Computed values

olivine-type Cd2GeO4 [Pnma]
functional: G0W0@r²SCAN
one-shot GW band gap: 3.25 eV
lab value: band gap = 3.15 eV (powder, photoelectrolysis spectra)

RbAl₇O₂N₆ [Cmc2₁, orthorhombic]
functional: G0W0@r²SCAN
one-shot GW band gap: 5.83 eV

Pb₃(BO₃)₂ [P1̄, triclinic]
functional: G0W0@r²SCAN
one-shot GW band gap: 3.88 eV